Q: What does r²SCAN+rVV10 give for CH2N4 [P1]?
A: The bulk modulus K is 19 GPa.

Q: What does r²SCAN+rVV10 with independent particles and HSE06's gap, where absorption reaches 1 per μm give for PbVO3Cl [Pnma] (after r2SCAN+rVV10 structural relaxation) (remark: by direct transitions alone, 0.16 eV above the indirect gap)?
A: The theoretical optical band gap is 3.34 eV.
As measured, it has a band gap of 2.25 eV (powder, diffuse reflectance).